- Al2AuNb in P4/mmm, #123, biaxially strained by -1% in the (100) plane: PBEsol+DMFT linear specific heat coefficient γ 3.648 mJ/(mol K²)
- Pd3Cd in Pm-3m: PBEsol+DMFT linear specific heat coefficient γ 6.532 mJ/(mol K²)
- Nb2PdSi2 in Immm, -1.5% uniaxial strain along [100]: PBEsol+DMFT linear specific heat coefficient γ 4.360 mJ/(mol K²)
- μ-Co7Nb6 in R-3m, #166, at p = 20 GPa: PBEsol+DMFT linear specific heat coefficient γ 56.03 mJ/(mol K²)
- MnAlSi in I4/mmm: PBEsol+DMFT linear specific heat coefficient γ 7.272 mJ/(mol K²)
- Sn2VHfS8 in P3m1, #156, +1% biaxial strain parallel to (0001), zero out-of-plane strain: PBEsol+DMFT linear specific heat coefficient γ 62.36 mJ/(mol K²)
- (10-10)-oriented Ga2Ti6As surface in P-62m, #189, film 6.0 angstroms in thickness: PBEsol+DMFT linear specific heat coefficient γ 49.203 mJ/(mol K²)
- MnGe in P2_13, #198, ε_[001] = -3%, uniaxial: PBEsol+DMFT linear specific heat coefficient γ 18.194 mJ/(mol K²); vs experiment: unstrained MnGe (P213): Sommerfeld coefficient 16 mJ/(mol K²)
- Ni2PtCo3 in P2/m, #10, ε_[010] = +0.75%, uniaxial: PBEsol+DMFT linear specific heat coefficient γ 111.78 mJ/(mol K²)
- B2 RuTi, ε_[111] = -1.5%, uniaxial: PBEsol+DMFT linear specific heat coefficient γ 1.316 mJ/(mol K²)
- Ni7Ir in Fm-3m, #225, ε_[001] = -1.5%, uniaxial: PBEsol+DMFT linear specific heat coefficient γ 80.24 mJ/(mol K²)
- NiGeOS in P4/nmm, #129: PBEsol+DMFT linear specific heat coefficient γ 7.524 mJ/(mol K²)
- MoZnCl6 in R-3, #148: PBEsol+DMFT linear specific heat coefficient γ 99.84 mJ/(mol K²)
- RhCo in P-3m1, (10-10) surface, 4.5 Å film: PBEsol+DMFT linear specific heat coefficient γ 34.42 mJ/(mol K²)
- AlPd2HfSr in I-4m2, #119: PBEsol+DMFT linear specific heat coefficient γ 12.395 mJ/(mol K²)
- MoIrO5 in Amm2, #38, at p = 4 GPa: PBEsol+DMFT linear specific heat coefficient γ 4.403 mJ/(mol K²)
- AlTaNb in P6_3/mmc, #194: PBEsol+DMFT linear specific heat coefficient γ 5.589 mJ/(mol K²)
- RuRbO3 in R-3m, #166, at the lattice parameters of KRuO3: PBEsol+DMFT linear specific heat coefficient γ 7.345 mJ/(mol K²)
- Zn4RuLu in F-43m, #216: PBEsol+DMFT linear specific heat coefficient γ 12.612 mJ/(mol K²)
- Al3Co2Mg in P4/mmm, #123: PBEsol+DMFT linear specific heat coefficient γ 9.216 mJ/(mol K²)
- ZrTiFe4 in F-43m: PBEsol+DMFT linear specific heat coefficient γ 66.72 mJ/(mol K²)
- Co in P4_132, #213, biaxially strained by -3.6% in the (001) plane: PBEsol+DMFT linear specific heat coefficient γ 15.23 mJ/(mol K²); vs experiment: unstrained Co (P63/mmc): Sommerfeld coefficient 4.73 mJ/(mol K²) (low-temperature specific heat)
- (100)-oriented MoVN surface in P4/nmm, #129, film 4.3 angstroms in thickness: PBEsol+DMFT linear specific heat coefficient γ 12.093 mJ/(mol K²)
- (110)-oriented PdMoHf2 surface in Fm-3m, #225, film 11.5 angstroms in thickness: PBEsol+DMFT linear specific heat coefficient γ 6.928 mJ/(mol K²)
- 1T-TiSe2 in P-3m1, #164: PBEsol+DMFT linear specific heat coefficient γ 1.593 mJ/(mol K²)
- YRhCd4 in F-43m: PBEsol+DMFT linear specific heat coefficient γ 0.330 mJ/(mol K²)
- Ga4Mn in Im-3m, #229: PBEsol+DMFT (remark: not the ground state) linear specific heat coefficient γ 17.435 mJ/(mol K²); vs experiment: Sommerfeld coefficient 9.15 mJ/(mol K²) (at low temperatures, by relaxation calorimetry, on several crystals glued together)
- NiCo2RuSi2 in P3m1, #156: PBEsol+DMFT linear specific heat coefficient γ 25.026 mJ/(mol K²)
- Ti2VMoTe8 in Pmm2: PBEsol+DMFT linear specific heat coefficient γ 21.06 mJ/(mol K²)
- Al3TaNi2 in Cmmm, #65: PBEsol+DMFT linear specific heat coefficient γ 8.478 mJ/(mol K²)
- Ti2CoS4 in C2/m, #12: PBEsol+DMFT linear specific heat coefficient γ 25.557 mJ/(mol K²)
- Co3Cu in P-6m2: PBEsol+DMFT linear specific heat coefficient γ 56.92 mJ/(mol K²)